Simulation summary

According to r2SCAN, from the Fermi surface, hexagonal GeN4Ta5 in P-6m2 has a mean plasma frequency of 2.99 eV.
At the r2SCAN+rVV10, from the Fermi surface level, orthorhombic niobium nickel telluride (NbNiTe5) in Cmcm shows a mean plasma frequency of 2.95 eV.
According to r2SCAN+rVV10, from the Fermi surface, trigonal palladium gold telluride (PdAu2Te6) in P-31m has a mean plasma frequency of 6.20 eV.
At the r2SCAN, from the Fermi surface level, rhombohedral titanium niobium sulfide (TiNbS3) in R-3 shows a mean plasma frequency of 2.06 eV.
At the r2SCAN, from the Fermi surface level, MnP-type nickel monosilicide in Pnma shows a mean plasma frequency of 5.43 eV. As measured, NiSi (Pnma) has a plasma energy of 3.8 eV (Drude fit to optical constants).
At the r2SCAN+rVV10, from the Fermi surface level, LiIrSn4 in I4/mcm shows a mean plasma frequency of 2.58 eV.
According to r2SCAN+rVV10, from the Fermi surface, Bi2InTe4 in R-3m has a mean plasma frequency of 2.55 eV.
At the r2SCAN, from the Fermi surface level, hexagonal intermetallic PaOs2 in P6_3/mmc shows a mean plasma frequency of 2.55 eV.
At the r2SCAN+D4, from the Fermi surface level, trigonal iridium ditelluride in P-3m1 shows a mean plasma frequency of 4.99 eV. When IrTe2 (P-3m1) is measured, the plasma energy is 4.84 eV (roughly, in the basal plane, at 300 K, by optical reflectance, on a single crystal).
According to r2SCAN, from the Fermi surface, cubic intermetallic ScCoGa3 in Pm-3m has a mean plasma frequency of 2.54 eV.
At the r2SCAN, from the Fermi surface level, Sc2SbTe in P63/mmc shows a mean plasma frequency of 3.15 eV.